{"compound": "SrLaSbS", "space_group": "R3m", "system": "on the lattice of SrLaAsS", "method": "HSE06", "calculated Eg^dir [eV]": 0.851}
{"compound": "Mg4Sn3GeSb8", "space_group": "P1", "method": "TPSSh", "calculated Eg^dir [eV]": 0.970}
{"compound": "InScBrI3", "space_group": "P1", "method": "HSE06", "calculated Eg^dir [eV]": 2.992}
{"compound": "ordered Cd₀.₈Zn₀.₂S₀.₂Se₀.₈(112̄0)", "space_group": "R3m", "system": "8.4 Å film", "method": "mBEEF", "calculated Eg^dir [eV]": 2.021}
{"compound": "Hg₂PbSSe₂", "space_group": "P3m1", "method": "PBEsol", "remark": "doubtful: the gap is so narrow that the bands may be crossed or inverted", "calculated Eg^dir [eV]": 0.058}
{"compound": "GaP", "space_group": "R3̄m", "system": "+4.5% shear strain between [11-20] and [1-100]", "method": "PBE0@PBE", "calculated Eg^dir [eV]": 2.442, "experiment": "unstrained GaP (F-43m): smallest direct gap = 2.78 eV (E0 end point of the alloy series)"}
{"compound": "ScTlGeCl₆(112̄0)", "space_group": "P312", "system": "13.4 Å film", "method": "HSE06", "calculated Eg^dir [eV]": 4.466}
{"compound": "SrBiO3", "space_group": "P21/c", "system": "+3% biaxial strain in the (010) plane, other dimensions held", "method": "PBEsol", "calculated Eg^dir [eV]": 0.983}
{"compound": "Ga₂PBi(110)", "space_group": "I4̄2d", "system": "6.2 Å film", "method": "HSE06", "calculated Eg^dir [eV]": 0.738}
{"compound": "ordered GeS₀.₇₅Te₀.₂₅", "space_group": "C2/m", "method": "r2SCAN", "calculated Eg^dir [eV]": 0.254}
{"compound": "CdZn₂SeTeS", "space_group": "Cm", "method": "DD-RSH-CAM", "calculated Eg^dir [eV]": 1.852}
{"compound": "CdGa₂O₄", "space_group": "P4̄2m", "method": "DD-r2SCANH", "calculated Eg^dir [eV]": 4.094, "experiment": "CdGa2O4 (Fd-3m): band gap = 3.5 eV (powder, diffuse reflectance)"}
{"compound": "Mg₂PbHg₄S₇", "space_group": "R3m", "method": "LDA", "calculated Eg^dir [eV]": 0.348}
{"compound": "Ru3As7P5", "space_group": "P1", "system": "+3% uniaxial strain along [010]", "method": "PBEsol", "calculated Eg^dir [eV]": 0.939}
{"compound": "Ba₂TlPCl₂", "space_group": "P6̄m2", "method": "PBE0@PBE", "calculated Eg^dir [eV]": 2.038}
{"compound": "Au2Ga2S3Se", "space_group": "C2", "method": "PBEsol", "calculated Eg^dir [eV]": 0.829}
{"compound": "B-V₂O₅", "system": "+4.5% shear strain between [001] and [010]", "method": "DD-PBE0", "calculated Eg^dir [eV]": 2.571, "experiment": "unstrained V2O5 (Pmmn): smallest direct gap = 2.3 eV (powder, diffuse reflectance)"}
{"compound": "NaLiWO4", "space_group": "I-4", "method": "DD-RSH-CAM", "calculated Eg^dir [eV]": 9.465}
{"compound": "ordered Mg₀.₂₅Hg₀.₇₅S", "space_group": "R3m", "system": "+2.4% biaxial strain in the (0001) plane, other dimensions held", "method": "evGW0@r2SCAN", "calculated Eg^dir [eV]": 0.698}
{"compound": "ordered K₂LiAl₀.₅Ga₀.₅P₂", "space_group": "I222", "system": "at 4 GPa", "method": "mTASK", "calculated Eg^dir [eV]": 3.479}
{"compound": "ordered Mg₀.₂Zn₀.₈Te₀.₄Se₀.₆", "space_group": "Cm", "method": "r2SCAN", "calculated Eg^dir [eV]": 1.765}
{"compound": "SrLa₂SnO₆", "space_group": "R3", "system": "+2% biaxial strain in the (0001) plane, other dimensions held", "method": "DD-PBE0", "calculated Eg^dir [eV]": 5.628}
{"compound": "GaS", "space_group": "R3̄m", "system": "-1% biaxial strain in the (10-10) plane", "method": "MN12-SX", "calculated Eg^dir [eV]": 2.698, "experiment": "GaS (3-layer polytype, R-3m): band gap = 2.55 eV (film, room-temperature photoluminescence)"}
{"compound": "SnClI", "space_group": "Pnma", "system": "-1% uniaxial strain along [010]", "method": "HSE06@PBE", "calculated Eg^dir [eV]": 3.139}
{"compound": "BeCdHgSe₃", "space_group": "P3m1", "system": "+0.5% biaxial strain in the (0001) plane", "method": "HSE06", "calculated Eg^dir [eV]": 1.229, "harmonic mean of the directional hole effective masses [m0]": 0.264, "energy relative to the unstrained structure [meV/atom]": 0.269, "average in-plane stress (σxx + σyy)/2 (tensile > 0) [GPa]": 0.424}
{"compound": "Ga4Al3As7", "space_group": "R3", "system": "at 4 GPa", "method": "r2SCAN", "calculated Eg^dir [eV]": 2.047}
{"compound": "CdCN₂(110)", "space_group": "I4̄2d", "system": "10.3 Å film", "method": "r2SCAN+D3(BJ)", "calculated Eg^dir [eV]": 3.037}
{"compound": "C2H7N3Se2", "space_group": "P-1", "method": "r2SCAN+D3(BJ)", "calculated Eg^dir [eV]": 1.238}
{"compound": "AgBO₂", "space_group": "C2/c", "method": "r2SCANh", "calculated Eg^dir [eV]": 2.916}
{"compound": "ordered Sn₀.₂₅Si₀.₂₅Ge₀.₅(110)", "space_group": "Imm2", "system": "11.8 Å film, hydrogen-capped", "method": "HSE06", "calculated Eg^dir [eV]": 1.775}
{"compound": "Zn₃Ga₂Se₆", "space_group": "R3", "system": "-2% biaxial strain in the (10-10) plane", "method": "HSE06", "calculated Eg^dir [eV]": 2.251}
{"compound": "rorisite (CaFCl)", "space_group": "P4/nmm", "system": "-1.2% biaxial strain in the (001) plane", "method": "DD-r2SCANH", "calculated Eg^dir [eV]": 9.309}